Reported measurements

Researchers measured Pd2Si (C22, P-62m, 9 atoms per cell) and found that its unit cell volume is 124 Å³.
When K3InF6 (Fd-3, 320 atoms per cell, diffraction) is measured, the unit cell volume is 5560 Å³.